Calculated properties

Li6UO6 (R-3m), uniaxially strained by +1% along [1-100] by r²SCAN → volume 11 Å3/atom; vs experiment: unstrained Li6UO6 (R-3m): volume 11.35 Å³/atom (diffraction)
Te3Se (C2) by r²SCAN+rVV10 → volume 32 Å3/atom
Ag2HgGeTe4 (I-4) by r²SCAN+rVV10 → volume 32 Å3/atom
CuBC4N4 (P-43m) by MS2 → volume 16 Å3/atom
WZrS2Se2 (P3m1), -0.8% biaxial strain in the (0001) plane by BEEF-vdW → volume 23 Å3/atom
Cr5Te2Se6 (C2/m) by r²SCAN → volume 22 Å3/atom
Ag2Cu2TeO6 (C2/m) by r²SCAN → volume 14 Å3/atom
thortveitite (Sc2Si2O7) (C2/m) by PET-OMat-S (machine-learned potential) → volume 12 Å3/atom; vs experiment: volume 11.47 Å³/atom (diffraction)
RuPt2RhAl2 (P-4m2) by r²SCAN → volume 17 Å3/atom
MoSn15Ge16Si31As (P1) by r²SCANh → volume 24 Å3/atom
Yb2MoN4 (Fddd) by r²SCAN → volume 14 Å3/atom
Ti5CuBi3 (P63/mcm) by r²SCAN → volume 19 Å3/atom